When rock-salt ScAs [Fm-3m] is calculated with MS2, the volume is 20.3 Å³ per atom. When it is measured, the volume is 20.39 Å³/atom (diffraction).
When Fe2CoZn [#99] is calculated with HSE06, the volume is 12.4 Å³ per atom.
When MgSnZn2O4 [#25] is calculated with r²SCAN+rVV10, the volume is 13.6 Å³ per atom.
When AlB2-type ScB2 is calculated with BLYP, the volume is 10.3 Å³ per atom. In the lab, it shows a volume of 10.08 Å³/atom (diffraction).
When Rh4PdSi2 [#166] is calculated with PBEsol, the volume is 13.9 Å³ per atom.
We ran PBEsol on Rb2I3BrF2 [#107] and found that its volume is 33.5 Å³ per atom.
We ran r2SCAN on Co2Cu3 [#166] and found that its volume is 11.2 Å³ per atom.
We ran r²SCANh on BiCu15MgZn8Ge7S32 [#1] (NM calculation) and found that its volume is 19.1 Å³ per atom.